Experimental results

formula & method & volume of the unit cell [Å³] \\
\hline
UO2 (fluorite, Fm-3m, 12 atoms per cell, 1219 K) & experiment & 168.6 \\
NaNbO3 (phase I, cubic, Pm-3m, 5 atoms per cell, approximate, high-temperature phase) & experiment & 60.7 \\
Cs2PrO3 (Cmc21, Z = 4, diffraction) & experiment & 569.2 \\
RbNbO3 (Amm2, Z = 2, 300 K, diffraction) & experiment & 136.3 \\